vdW-DF3-opt2 gives gold (space group R-3m, rhombohedral) an atomic volume of 17.5 Å³ per atom. As measured, Au (Fm-3m) has a volume of 16.88 Å³/atom (293 K, diffraction).
r2SCAN meta-GGA predicts that a neutral C vacancy in Hf2InC MAX phase (space group P63/mmc) has a net moment change per monovacancy (ΔM_vac) of 0.00 μB.
r2SCAN meta-GGA gives YNiPtGa (space group P6₃mc, hexagonal) a ⟨V_Bader⟩(Y) of 14.7 Å³, a ⟨V_Bader⟩(Ni) of 15.6 Å³, a ⟨V_Bader⟩(Pt) of 24.4 Å³ and a ⟨V_Bader⟩(Ga) of 15.6 Å³.
r2SCAN+rVV10 predicts that cubic ScAl₃(100) deposited on tetragonal ZnP₂(001) has a shortest interatomic distance across the interface of 2.48 Å and an interface dipole of -0.33 eV.